Simulation summary

formula & space group & theory & estimated Ce³⁺ Stokes shift [eV] & estimated bandwidth of each component of the Ce³⁺ emission doublet at 300 K [meV] \\
\hline
La2ZrO5 & Pnma & an estimate of Ce³⁺'s light (PBEsol ΔSCF and a learned potential's force constants) & 0.56 & 317 \\
La$_3$Lu$_2$Al$_3$O$_{12}$ & Ia$\bar{3}$d, #230 & an estimate of Ce³⁺'s light (PBEsol ΔSCF and a learned potential's force constants) & 0.33 & 249 \\
BaHCl3 & P21/c & an estimate of Ce³⁺'s light (r2SCAN+U ΔSCF and a learned potential's force constants) & 0.39 & 241 \\